When the (001) surface of KC6O3NH2Cl2 in P-1 (ending in Cl over H) is calculated with r²SCAN+rVV10, the outward relaxation of surface Cl atoms relative to the slab center is 0.00 angstrom.
We ran r²SCAN+U on Zn₃CoAl₈O₁₆ in P-4m2, tetragonal (at 300 kelvin) and found that its size of cubic forces relative to harmonic forces in per cent for classical thermal motion is 13, its percentage of the inverse lifetime of heat-carrying phonons due to four-phonon collisions is 3 and its coherences' conductivity κC as a percentage of total lattice thermal conductivity is 3.
When CuZnGa₄ in I4/mcm, tetragonal is calculated with r²SCAN, the Fermi-level DOS projected onto Cu 3d orbitals (per eV per Cu atom) is 0.070, the Fermi-level DOS projected onto Zn 3d orbitals (per eV per Zn atom) is 0.011, the Fermi-level DOS projected onto Ga 4s orbitals (per eV per Ga atom) is 0.084 and the Fermi-level DOS projected onto Ga 4p orbitals (per eV per Ga atom) is 0.22.
When Zr₅In₂Ge in I4/mmm, tetragonal is calculated with PET-OMat-S (machine-learned potential), the heat of formation is -0.36 eV per atom.
When CaMgZn in Pbcm, orthorhombic is calculated with r²SCAN, the electric field gradient Vzz at Ca is -1.20 ×10²¹ V/m², the Ca-site field-gradient asymmetry parameter is 0.92, the magnitude of CQ(Ca) is 1.18 MHz, the Ca NQR frequency ν_NQR (highest line) is 0.231 MHz, the electric field gradient Vzz at Mg is 0.94 ×10²¹ V/m² and the Mg-site field-gradient asymmetry parameter is 0.51.
When TiTaMo in Cm, monoclinic is calculated with r²SCAN, the Fermi-level DOS projected onto Ti 3d orbitals (per eV per Ti atom) is 1.34, the Fermi-level DOS projected onto Ta 5d orbitals (per eV per Ta atom) is 0.96 and the Fermi-level DOS projected onto Mo 4d orbitals (per eV per Mo atom) is 0.59.
We ran r²SCAN on Tb4FeGa6Ge6 in Im-3m and found that its centroid of the Tb-projected phonon DOS is 97 cm-1, its centroid of the Fe-projected phonon DOS is 159 cm-1, its centroid of the Ga-projected phonon DOS is 130 cm-1 and its centroid of the Ge-projected phonon DOS is 141 cm-1.
When CuCoFeF₆ in P4₂nm, tetragonal is calculated with HSE, the calculated lowest direct bandgap is 1.32 eV.
We ran r²SCAN on V2Se3 in P21/m and found that its bulk modulus K is 62 GPa.
We ran r²SCAN on La₃NS₃ in Pnma, orthorhombic and found that its electric field gradient Vzz at N is 0.57 ×10²¹ V/m², its N-site field-gradient asymmetry parameter is 0.19, its magnitude of CQ(N) is 0.283 MHz and its N NQR frequency ν_NQR (highest line) is 0.226 MHz.
We ran r²SCAN+rVV10 on GaSiSe₃ in P-31m, trigonal and found that its splitting of the top two valence bands is 0.03 eV.
When the (010) surface plane of Sr₂Sn(OH)₈ in P2₁/c, monoclinic (H-terminated, with O beneath, from the bulk band edges) is calculated with HSE, the CBM depth below vacuum is 1.06 eV.
We ran GAM on the (100) surface of Pt8Ni in I4/mmm (16.5 Å film) (remark: doubtful: it includes the strain energy of another functional's geometry) and found that its surface energy is 1.81 J/m2.
When La₆CuCd₂ in P-62m, hexagonal is calculated with GGA-PBEsol, the ρ is 7.11 g/cc, the decomposition energy (negative if stable) is 10 meV per atom and the total density of states (TDOS) at EF is 1.05 per eV per atom.
When La incorporated on the Hg sublattice in ordered Mg₀.₅Hg₀.₅O in R-3m, rhombohedral (μi fixed by the host's decomposition phases) is calculated with r²SCAN with HSE06 band edges (remark: further charges may be stable), the defect formation energy at mid-gap is 4.18 eV.
We ran r²SCAN+rVV10 on the (1110) surface plane of ordered Hg₀.₄Cd₀.₄Zn₀.₂Se in I-4m2, tetragonal (Hg₂Cd₂ZnSe₅-terminated, with Hg₂Cd₂ZnSe₅ beneath) and found that its mean tensile surface stress (τ11 + τ22)/2 is 0.3 N/m.
When N incorporated on the Te sublattice in ZnTe (zinc telluride) is calculated with r²SCAN+rVV10 with HSE06 band edges, the transition level ε(0/-1) measured from the VBM is 0.07 eV and the transition level ε(0/-1) measured down from the CBM is 2.25 eV.
When the (100) surface plane of VZn in P4/mmm, tetragonal is calculated with r²SCAN, the surface energy is 2.28 J/m2.
When Ga2Mo3O12 in Pbcn is calculated with r²SCAN, the K is 40.2 GPa.
When NbCo2Zn in Fm-3m is calculated with r²SCAN, the Fermi-level DOS projected onto Nb 4d orbitals (per eV per Nb atom) is 0.37, the Fermi-level DOS projected onto Co 3d orbitals (per eV per Co atom) is 0.29 and the Fermi-level DOS projected onto Zn 3d orbitals (per eV per Zn atom) is 0.011.
We ran r²SCAN on La₂YSi₂ in P4/mbm, tetragonal and found that its dNN(Y–Si) is 3.02 angstrom and its dNN(La–Si) is 3.07 angstrom.
We ran HSE on C14H18Cl2N2O2Pd in P21/c and found that its calculated band gap is 3.29 eV.
We ran r²SCAN on Ti₃Ni₄ in R-3, rhombohedral and found that its lattice constant a is 11.16 angstrom, its lattice constant c is 5.010 angstrom, its ρ is 6.976 g/cc, its nearest-neighbor distance averaged over all atoms is 2.432 angstrom, its min. Ni–1NN distance is 2.420 angstrom and its longest Ni bond length in the first coordination shell is 3.083 angstrom. As measured, Ti3Ni4 (R-3) has a = 11.24, c = 5.077 Å (hexagonal cell).
We ran B1WC on TeO₂ (tellurium dioxide) in P2₁2₁2₁, orthorhombic and found that its calculated smallest direct gap is 4.398 eV. Experiment gives TeO2 (alpha-TeO2 (paratellurite), P41212) a smallest direct gap of 3.79 eV (powder, diffuse reflectance spectroscopy).